r²SCAN gives Cr1 Cu1 S4 V1 [Imma, no. 74] a plasma energy ħω_p of 1.64 eV, a root-mean-square Fermi velocity of 2.32 ×10⁵ m/s, a bulk resistivity × electron mean free path of 45.1 ×10⁻¹⁶ Ω m², a min. plasma freq. of 1.32 eV, a ħω_p (max) of 1.87 eV and a resistivity–mean free path product along the best axis of 34.9 ×10⁻¹⁶ Ω m².
r²SCAN gives Sc8PTe4S3 [R-3m] a modulus of rigidity of 52.0 GPa, a Young's modulus of 129 GPa, a Poisson's coefficient ν of 0.24, a density of 4.82 g/cc, an incompressibility K of 83.6 GPa and an elastic anisotropy index Aᵁ of 0.54.
r2SCAN with spin–orbit coupling predicts that mobile holes (h⁺) in Al2 Bi1 S4 [P4/nnc, no. 126] has a thermopower at 300 K for a doping level of 1e+18 cm⁻³ of 605 μV/K, a thermopower at 300 K for a doping level of 1e+19 cm⁻³ of 407 μV/K, a thermopower at 300 K for a doping level of 1e+20 cm⁻³ of 218 μV/K and a thermopower at 300 K for a doping level of 1e+21 cm⁻³ of 71 μV/K.
rVV10 predicts that Se (selenium) [C2/m, no. 12] (at 8 GPa) (remark: doubtful: the k-mesh, or the interpolation on it, may be too coarse) has a cell volume per atom of 22.1 Å^3/atom. Experimentally, Se (P21/c) at ambient pressure has a volume of 29.25 Å³/atom (150 K, diffraction).